Calculated properties

- omega-Zr (P6/mmm): r²SCAN cell volume per atom 23 A^3/atom; vs experiment: Zr (Im-3m): volume = 23.72 Å³/atom (diffraction)